{"compound": "Ca3Ga2O6", "space_group": "#139", "method": "AM05", "⟨ε_∞⟩": 4.041, "n_∞ (orientational average)": 2.010, "birefringence (n_e − n_o)": -0.058}
{"compound": "Sc3GeSe2", "space_group": "#71", "system": "ε_[100] = +3%, uniaxial", "method": "DFT (PBEsol)", "volume per atom [Å³ per atom]": 20}
{"compound": "sinoite (Si2ON2)", "system": "silicon-on-nitrogen antisite", "method": "hybrid DFT (HSE06)", "remark": "further charges may be stable", "ZPL of the conduction-band-to-defect transition (initial charge state 0) [eV]": 3.53, "lattice reorganization energy λ (e⁻ capture, initial q = 0) [eV]": 1.00, "average phonon energy for electron capture in charge state 0 [meV]": 74, "lower bound to the Huang-Rhys S factor for electron capture at a centre in charge state 0": 13.5, "classical barrier height E_b for radiationless electron capture at defect charge 0 [eV]": 1.61, "peak emission energy E_em for electron capture at charge 0 (if radiative) [eV]": 2.53}
{"compound": "MnNiCu14", "space_group": "Amm2", "method": "DFT (r2SCAN)", "NN Cu–Cu separation [angstrom]": 2.50, "Mn–Ni nearest-neighbor distance [angstrom]": 2.52, "Ni–Cu nearest-neighbor distance [angstrom]": 2.52}
{"compound": "cubic PbTiO3", "space_group": "Pm-3m", "method": "DFT (LDA)", "computed minimum direct band gap [eV]": 1.498}
{"compound": "kyawthuite (BiSbO4)", "space_group": "C2/c", "method": "r2SCAN+D4", "formation energy per atom [eV per atom]": -1.6}
{"compound": "NiMo5", "space_group": "#65", "method": "DFT (PBEsol)", "lowest q = 0 optical phonon frequency ν_opt (minus sign if imaginary) [cm⁻¹]": 84.70}
{"compound": "Al8C3N4", "space_group": "#166", "method": "r2SCAN + spin-orbit coupling", "remark": "The undoped crystal's own electrons and holes change the coefficient by 10 μV/K or more up to 10²¹ per cm³ at 300 K, up to 10²¹ at 600 K and up to 10²¹ at 900 K, and the second set's often at heavier doping and lower temperature too. Those values, of which some even have their sign reversed, hang on the overlap, and on giving electrons and holes the same relaxation time. r2SCAN can close a real gap. HSE06 gives these bands no gap", "Seebeck coefficient S_a of the undoped material at 300 K [uV/K]": 0, "Seebeck coefficient S_a of the undoped material at 600 K [uV/K]": -1, "Seebeck coefficient S_a of the undoped material at 900 K [uV/K]": -3}
{"compound": "Sr3In9Ge2", "space_group": "#71", "method": "DFT (r2SCAN)", "real dielectric function ε_1(633 nm)": -7.1, "absorptive part ε_2 of the complex permittivity for 633 nm light": 23}
{"compound": "Mg6Ag10In", "space_group": "#162", "method": "DFT (r2SCAN)", "Im ε_inter at ħω = 3 eV": 4.4, "Im ε_inter at ħω = 5 eV": 2.6}
{"compound": "Au3AgSn3", "space_group": "#8", "system": "(100) plane strained biaxially by +0.5%", "method": "TM", "volume per atom [Å³ per atom]": 21}
{"compound": "YBiTe3", "space_group": "#11", "method": "r2SCAN shifted to the HSE06 gap + spin-orbit coupling", "principal index of refraction at λ = 589 nm with vibration direction 48° from c": 4.14, "refractive index along the b axis at 589 nm": 4.16, "refractive index for 589 nm light polarised at an angle of 36° to the a-axis": 4.30}
{"compound": "NaN3(01-12) with a Dy2O3(110) overlayer", "method": "r2SCAN+rVV10", "work of separation W_sep [J/m^2]": 0.88, "shortest interatomic distance across the interface [angstrom]": 2.28, "interface dipole [eV]": 0.12}
{"compound": "CaGe3Cl8", "space_group": "#8", "method": "r2SCAN+rVV10 shifted to the HSE06 gap", "threshold energy for direct absorption of 1 per micrometer [eV]": 3.03, "computed offset of the absorption onset above the band gap [eV]": 0.04, "threshold energy for direct absorption of 10 per micrometer [eV]": 3.06, "589 nm absorption coefficient due to k-conserving transitions [per μm]": 0.00, "photovoltaic efficiency limit of a 0.5 μm film from direct optical transitions [%]": 4.1}
{"compound": "ReTe2", "space_group": "#187", "method": "r2SCAN+rVV10", "average DOS within approximately ±0.2 eV of the Fermi level [states/eV per atom]": 0.702}
{"compound": "scheelite-type LuVO4", "space_group": "I41/a", "system": "interstitial H", "method": "r2SCAN with HSE06 band edges", "no. of unpaired e⁻ (charge +1)": 0.00, "no. of unpaired e⁻ (charge 0)": 1}
{"compound": "HT-TiPtGe", "space_group": "#62", "method": "DFT (r2SCAN)", "cell length a [angstrom]": 6.408, "unit-cell parameter b [angstrom]": 3.882, "unit-cell edge length c [angstrom]": 7.519, "ρ [g/cm^3]": 11.21, "mean NN distance [angstrom]": 2.517, "shortest center-to-vertex distance in the Ge coordination polyhedron [angstrom]": 2.446, "experiment": "a = 6.371, b = 3.857, c = 7.537 Å (quoted from experiment, on the paper's own axes)"}
{"compound": "CuScSnS3", "space_group": "#36", "method": "r2SCAN+rVV10", "bulk elastic modulus [GPa]": 48}
{"compound": "LiAsSe2", "space_group": "#1", "method": "DFT (r2SCAN)", "ΔE(VB1–VB2) [eV]": 0.34}
{"compound": "tetragonal GeO2", "system": "hydrogen–antimony complex (H_i–Sb_Ge)", "method": "PBE0", "association energy (positive = bound) for Sb_Ge^{•} + H_i^{•} -> (Sb_Ge–H_i)^{••} [eV]": -0.51}
{"compound": "rhombohedral S", "space_group": "#148", "method": "HSE06+D3", "computed band gap [eV]": 3.4, "experiment": "S (orthorhombic, Fddd): band gap 2.6 eV"}
{"compound": "Mn2O(PO4)", "space_group": "C2/c", "method": "r2SCAN+U", "bulk/shear modulus ratio": 2.14, "longitudinal sound velocity [km s⁻¹]": 7.48, "transverse sound velocity [km s⁻¹]": 4.01, "Debye velocity [km s⁻¹]": 4.48, "Debye characteristic temperature [K]": 590, "theoretical minimum κ_L [W/(m·K)]": 1.7}
{"compound": "ZnNiTe", "space_group": "#160", "method": "r2SCAN+rVV10", "computed band gap in the presence of spin-orbit coupling [eV]": 0.00}
{"compound": "Sc3PtCu2", "space_group": "#164", "system": "spin-orbit: if heavy", "method": "the Boltzmann equation for a metal (r2SCAN, scaled by Ziman's formula, with PBEsol's spin-orbit correction)", "phonon-limited resistivity at 77 K from the Ziman formula (r2SCAN, including any spin-orbit correction) [μΩ·cm]": 5.48}
{"compound": "amorphous Si0.95H0.05 (mass density 2.312 g cm⁻³)", "method": "r2SCAN+rVV10", "remark": "a learned potential made the glass; this method failed its lab check; its conductivities tend to be low", "thermal conductivity (Allen-Feldman, 300 K) [W/(m·K)]": 0.751, "thermal diffusivity at 300 K [mm²/s]": 0.442}
{"compound": "IrSb2", "space_group": "#14", "system": "CB electrons", "method": "HSE06 + spin-orbit coupling", "Seebeck coefficient at 300 K and a carrier concentration of 1e+18 cm⁻³ [uV/K]": -618, "Seebeck coefficient at 300 K and a carrier concentration of 1e+19 cm⁻³ [uV/K]": -420, "Seebeck coefficient at 300 K and a carrier concentration of 1e+20 cm⁻³ [uV/K]": -229, "Seebeck coefficient at 300 K and a carrier concentration of 1e+21 cm⁻³ [uV/K]": -73}
{"compound": "Ag2Ga2TeS3", "space_group": "#5", "method": "r2SCAN+rVV10", "ρ [g/cm^3]": 5.19, "formation energy with respect to competing phases [meV atom⁻¹]": 24, "cohesive energy (E_coh) [eV per atom]": 3.54}
{"compound": "chalcopyrite MgSiAs2", "space_group": "#122", "system": "vacancy on the silicon sublattice, at the allowed chemical potentials that minimize its formation energy", "method": "r2SCAN with HSE06 band edges", "remark": "further charges may be stable", "formation energy with the Fermi level at midgap [eV]": 2.40}
{"compound": "Zn(NH2)F", "space_group": "#19", "method": "r2SCAN+rVV10", "computed band gap [eV]": 4.0}
{"compound": "InP", "system": "interstitial carbon (C_i) diffusion, zinc-blende, charge state 0, unpaired electrons: 2", "method": "RPA+ on r2SCAN's orbitals", "remark": "If the spin changes on the way, to 0 unpaired electrons, the barrier in r2SCAN could be as low as 1.05 eV; If the spin changes on the way, to 0 unpaired electrons, the barrier in HSE06 could be as low as 1.12 eV", "migration barrier in all three dimensions [eV]": 1.32}
{"compound": "PtCu3", "space_group": "Pm-3m", "system": "+2.4% biaxial strain in the (001) plane, other dimensions held", "method": "SevenNet-0 (machine-learned potential)", "lowest q = 0 optical phonon frequency ν_opt (minus sign if imaginary) [cm⁻¹]": 94.38}
{"compound": "Ba2GaBiAs", "space_group": "#11", "method": "r2SCAN+rVV10", "elastic constant C44 [GPa]": 19.3, "elastic constant C55 [GPa]": 13.7, "elastic constant C66 [GPa]": 13.0, "elastic constant C15 [GPa]": 5.2, "elastic constant C25 [GPa]": -2.9, "elastic constant C35 [GPa]": 3.3}